Simulation summary

Compound  Space group  Method  B_0 [GPa]  expt.
Sr3Fe2Nb4O11  P4/mmm, no. 123  r2SCAN  183  -
BiNbO4  C2/c, no. 15  r2SCAN  138  -
V5Rh6Ge  Immm, no. 71  r2SCAN  226  -
Er2Ni2Pb  Cmmm, no. 65  r2SCAN  86  -
cubic Rb2GeF6  -  r2SCAN  21  -
Sr(N3)F  P21/m  r2SCAN  37  -
RuIr3O8  Immm, no. 71  r2SCAN  289  -
alpha-Mg3Bi2  -  r2SCAN  41  bulk modulus 37 GPa (trigonal CaAl2Si2-type, 300 K, equation of state fit to powder XRD)